| Compound | Space group | System | Theory | Remark | Result | expt. |
|---|---|---|---|---|---|---|
| SnZn2SiN4 | I-4, No. 82 | +2% biaxial strain in (001), no Poisson relaxation | GGA-PBEsol | - | lowest optical phonon at the zone centre (negative if imaginary) 154.4 cm⁻¹; mean electronic relative permittivity 6.516; long-wavelength refractive index (mean over directions) 2.553 | - |
| Cu2MgSiS3Se | Cm, No. 8 | - | HSE | - | lowest optical phonon at the zone centre (negative if imaginary) 76.65 cm⁻¹ | - |
| FeRu5Si4 | P4/mmm | - | PET-OMat-S (machine-learned potential) | not the ground state | lowest optical phonon at the zone centre (negative if imaginary) 55.62 cm⁻¹ | - |
| Ga4PAsSb2 | R3m, No. 160 | at 6 GPa | r²SCAN | - | lowest optical phonon at the zone centre (negative if imaginary) 38.90 cm⁻¹ | - |
| In2GaN2As | P3m1 | +4.5% shear strain between [1-100] and [11-20] | GGA-PBEsol | - | lowest optical phonon at the zone centre (negative if imaginary) 54.97 cm⁻¹ | - |
| TiZrSr2O6 | C2/m, No. 12 | (001) biaxial strain, ε = +1.6% | GGA-PBEsol | - | lowest optical phonon at the zone centre (negative if imaginary) 35.28 cm⁻¹; mean electronic relative permittivity 5.378; long-wavelength refractive index (mean over directions) 2.319 | - |
| ordered Cd0.8Mg0.2Te | Imm2, No. 44 | - | r²SCAN | - | lowest optical phonon at the zone centre (negative if imaginary) 29.40 cm⁻¹; mean lattice thermal conductivity at 300 K 4.332 W/(m K); mean lattice thermal conductivity at 300 K with a single isotope of each element 4.393 W/(m K) | - |
| Pt3NiSi8 | Pm-3m, No. 221 | - | vdW-DF2 | - | lowest optical phonon at the zone centre (negative if imaginary) 69.95 cm⁻¹ | - |
| Hf2ZrIr6Pt3 | C2/m | -1.5% biaxial strain in the (001) plane | GGA-PBEsol | - | lowest optical phonon at the zone centre (negative if imaginary) 92.93 cm⁻¹ | - |
| GaLaY2N | P4/mmm, No. 123 | - | PET-MAD-S 1.6 (machine-learned potential) | - | lowest optical phonon at the zone centre (negative if imaginary) 57.95 cm⁻¹ | - |
| Ni2Ti | Fd-3m, No. 227 | -0.8% uniaxial deformation along [001] | HSE | - | lowest optical phonon at the zone centre (negative if imaginary) -79.60 cm⁻¹ | - |
| Lu2SSe2 | Immm | - | PET-OMAD-S (machine-learned potential) | - | lowest optical phonon at the zone centre (negative if imaginary) 48.93 cm⁻¹ | - |
| LaBaTe2 | R-3m, No. 166 | +2% biaxial strain in (0001), no Poisson relaxation | r²SCAN | - | lowest optical phonon at the zone centre (negative if imaginary) 77.17 cm⁻¹ | - |
| Al3GaSb2Bi2 | Fmm2, No. 42 | uniaxially strained by -3% along [010], zero transverse strain | HSE | - | lowest optical phonon at the zone centre (negative if imaginary) 51.39 cm⁻¹ | - |
| RbF2 | I4/mmm, No. 139 | cell parameters taken from CsF2 | PET-OMat-S (machine-learned potential) | doubtful: it relaxed to a cell whose proportions differ from the given one's by over 8% | lowest optical phonon at the zone centre (negative if imaginary) -42.51 cm⁻¹ | - |
| KNaNb2O6 | Pm | -2.25% biaxial strain in the (001) plane | GGA-PBEsol | - | lowest optical phonon at the zone centre (negative if imaginary) 95.46 cm⁻¹; mean electronic relative permittivity 5.252; long-wavelength refractive index (mean over directions) 2.292 | Na0.5K0.5NbO3 (alloy, Amm2): refractive index 2.247 (film, at 670 nm, in the basal plane, 298 K, waveguide refractometry); unstrained KNaNb2O6 (alloy, Amm2): electronic permittivity 4.8 (99% dense, 295 K, oscillator fit to infrared reflectivity and THz spectra) |
| ZnCd3Se2Te2 | Amm2, No. 38 | - | GGA-PBEsol | - | lowest optical phonon at the zone centre (negative if imaginary) 29.89 cm⁻¹ | - |
| OsLu2LiO6 | P21/c, No. 14 | - | SevenNet-0 (machine-learned potential) | - | lowest optical phonon at the zone centre (negative if imaginary) 47.97 cm⁻¹ | - |
| AuCs5I4 | I4/mmm, No. 139 | - | r²SCAN+D3(BJ)-ATM | - | lowest optical phonon at the zone centre (negative if imaginary) 10.45 cm⁻¹; mean electronic relative permittivity 2.811; long-wavelength refractive index (mean over directions) 1.677; birefringence (extraordinary less ordinary index) -0.002 | - |
| ordered W0.625Mo0.375 | P-4m2, No. 115 | - | EAM (force field) | - | lowest optical phonon at the zone centre (negative if imaginary) 126.1 cm⁻¹ | - |
| Au3Cd2 | I4/mmm | - | PET-OMAD-S (machine-learned potential) | doubtful: it relaxed to a cell whose proportions differ from the given one's by over 8% | lowest optical phonon at the zone centre (negative if imaginary) 46.88 cm⁻¹ | - |
| ZnAgCu2 | P4/mmm, No. 123 | - | MACE-MPA-0 (machine-learned potential) | - | lowest optical phonon at the zone centre (negative if imaginary) 107.2 cm⁻¹ | - |
| Pd2LaSrAs2 | P-3m1, No. 164 | - | GGA-PBEsol | - | lowest optical phonon at the zone centre (negative if imaginary) 72.87 cm⁻¹; resistivity from phonons at 300 K (in the basal plane) 15.08 μΩ cm; resistivity from phonons at 300 K (along c) 741.4 μΩ cm; electron-phonon coupling constant λ 0.247; electrons' mean free path at 300 K 13.06 nm | - |
| Ti2Mn2CSi2 | I4/mmm, No. 139 | - | r²SCAN | doubtful | lowest optical phonon at the zone centre (negative if imaginary) 151.9 cm⁻¹ | - |